Crystal, Symmetry, Case, Method, Volume [Å³/atom], lab value
Ga3Ir2Mg2, "C2/m, no. 12", -, r2SCAN, 17, -
PtCOCl2, P42/m, -, r2SCAN+rVV10, 21, volume = 22.04 Å³/atom (diffraction)
IrB, "P-6m2, no. 187", -, PET-OMat-S (machine-learned potential), 11, -
L12 Ni3Ge, -, -, HSE06, 11, -
RhNi2La2, "Cmce, no. 64", -, r2SCAN, 20, -
NiCsO2, "Cmcm, no. 63", ferromagnetic (001) sheets with alternating magnetization, r2SCAN, 22, -
AlNbZr, "I4/mmm, no. 139", -, HSE12s, 19, -
ZnCa2Te2S, "Immm, no. 71", -, BEEF-vdW, 28, -